1. BiScS3 (P21/m), at 300 K: r2SCAN+rVV10 median speed (heat carriers along the worst direction) 1.2 km/s, median lifetime (heat carriers along the worst direction) 20 ps
2. tetragonal CoFe2Pt9 (P4/mmm): r2SCAN meta-GGA nearest neighbours (Fe–Pt) 2.72 Å, nearest neighbours (Co–Pt) 2.74 Å, nearest neighbours (Pt–Pt) 2.74 Å
3. orthorhombic LaPtYZn (Amm2): r2SCAN meta-GGA unscreened plasma energy of free electrons 3.58 eV, least unscreened plasma energy over polarisations 2.97 eV, lowest plasmon 9.68 eV, plasmonic quality −ε1/ε2 at 633 nm 0.74, sunlight absorbed by an opaque piece 39 %, daylight through a 10 nm film 43 %
4. Ga2S2Te (I41md), -0.75% biaxial strain in the (110) plane: MACE-MPA-0 (machine-learned potential) volume 27 Å³/atom
5. orthorhombic MgMnO4Sn (Imma): r2SCAN+U volume 12 Å³/atom
6. cubic FeNiTaTi (F-43m): r2SCAN meta-GGA (remark: doubtful) volume 14 Å³/atom
7. trigonal IrNaS2 (P-3m1): MACE-MPA-0+D3(BJ) (machine-learned potential) formation energy -0.8 eV/atom
8. Y2ScPdGa3Ge2 (Amm2): r2SCAN meta-GGA states at the Fermi level 0.41 per eV per atom
9. NiAl (C2/m): r2SCAN meta-GGA quadrupole coupling size (Al) 3.43 MHz, highest NQR line (Al) 1.01 MHz
10. SrCu4In (F-43m): DFT (PBEsol) lowest optical phonon at the zone centre (negative if imaginary) 95.51 cm⁻¹, electron-phonon coupling constant λ 0.317, electrons' mean free path at 300 K 8.250 nm
11. orthorhombic ordered LaGe1.5Si0.5 (Pmm2): r2SCAN meta-GGA formation energy -0.7 eV/atom
12. amorphous aluminum zirconium oxynitride (Zr/(Al+Zr) = 0.21, N/(N+O) = 0.25): r2SCAN+rVV10 (remark: a learned potential made the glass) Cahill-Pohl minimum thermal conductivity at 300 K 1.4 W/(m K), Cahill-Pohl minimum thermal conductivity at high temperature 1.8 W/(m K), longitudinal speed of sound 7.78 km/s, transverse speed of sound 4.24 km/s
13. rhombohedral ordered Zr0.5Ti0.5As (R3m), (11-20) facet, d_slab = 7.3 Å: r2SCAN meta-GGA surface energy 1.4 J/m2
14. In3Te2 (R-3m), (01-15) surface: RPBE (remark: relaxed again to a volume 10% larger than its try's) adsorption energy of OH by RPBE 0.15 eV, adsorption energy of OOH by RPBE 3.55 eV, adsorption energy of OH less that of OOH by RPBE -3.405 eV
15. trigonal CuF8K3Li2 (P-3m1): r2SCAN meta-GGA hole mass (in the ab plane) 14 m_e
16. tetragonal CoRh2V (P4/mmm): r2SCAN meta-GGA colour CIELAB (L*) 86, colour CIELAB (a*) 0.00, colour CIELAB (b*) -1, colour CIELAB (C*) 1
17. orthorhombic MoV11 (Immm), uniaxial strain ∥ [010]: +0.75%: r2SCAN meta-GGA lattice constant a 4.207 Å, lattice constant b 6.036 Å, lattice constant c 12.73 Å, density 6.742 g/cm³, mean distance to the nearest neighbour 2.563 Å, shortest distance from V to its first shell of neighbours 2.539 Å
18. hexagonal C2SnV4Zn (P-6m2): PET-MAD-S 1.6 (machine-learned potential) lowest optical phonon at the zone centre (negative if imaginary) 88.27 cm⁻¹
19. ordered Hf0.5Zr0.5O2 (Pm), 1/1 SL: HSE06+BSE binding energy of the lowest direct exciton 0.578 eV, refractive index at 589 nm with excitons 2.331
20. monoclinic Ge2Sr2Zn (C2/m): r2SCAN meta-GGA sunlight absorbed by an opaque piece 53 %, daylight through a 10 nm film 21 %, width of hyperbolic range 0.00 eV, mean interband ε2 from 800 to 2500 nm 11
21. KBe2B3O7 (C2/c): HSE06 hybrid DFT calculated band gap 7.4 eV
22. hexagonal BiCs4Na2Sb (P-6m2): r2SCAN+rVV10 nearest neighbours (Na–Bi) 3.35 Å, nearest neighbours (Na–Sb) 3.35 Å, nearest neighbours (Cs–Na) 3.91 Å, nearest neighbours (Cs–Sb) 3.91 Å
23. orthorhombic GePtSrZn2 (Imm2): r2SCAN meta-GGA states at the Fermi level 0.48 per eV per atom
24. orthorhombic AlScSi (Pnma): r2SCAN meta-GGA mean Bader charge (Sc) 1.41 e, mean Bader charge (Al) 1.27 e, mean Bader charge (Si) -2.69 e
25. monoclinic Ca3N6NbZr2 (C2/m): r2SCAN meta-GGA elastic constant (C44) 127 GPa, elastic constant (C55) 127 GPa, elastic constant (C66) 151 GPa, elastic constant (C15) -7.5 GPa, elastic constant (C25) 7.7 GPa, elastic constant (C35) 0.2 GPa
26. monoclinic CdMg2Te3 (Cc), Li substituting for Cd (Li_Cd), optimal growth conditions for forming the defect: r2SCAN+rVV10 with HSE06 band edges (remark: further charges may be stable) formation energy with Fermi level in mid gap 0.20 eV
27. tetragonal AsGdO4 (I41/amd), +1.12% [110]/[001] shear strain: HSE06 hybrid DFT lowest optical phonon at the zone centre (negative if imaginary) 99.89 cm⁻¹
28. double perovskite Ca2FeMoO6: r2SCAN meta-GGA volume 11 Å³/atom; vs expt.: volume = 11.52 Å³/atom (diffraction)
29. orthorhombic In4S3 (Pnnm): r2SCAN+rVV10 calculated least direct gap 0.78 eV
30. tetragonal As3AuTi2 (P-4m2): r2SCAN meta-GGA volume 17 Å³/atom
31. tetragonal Ac2CuO4 (I4/mmm): r2SCAN meta-GGA electron density of states mass 3.4 m_e, effective density of conduction states at 300 K 1.6e+20 per cm³, distance to the next conduction band of its spin 3.75 eV, hole mass 1.5 m_e, hole density of states mass 3.8 m_e, effective density of valence states at 300 K 1.8e+20 per cm³
32. rhombohedral O25P6Si5 (R-3), Mn substituting for Si (Mn_Si), Wyck. 6c, x/a = 0, y/b = 0, z/c = 0.43: r2SCAN with HSE06 band edges (remark: further charges may be stable) emission width at 300 K (hole capture at charge -2) 0.86 eV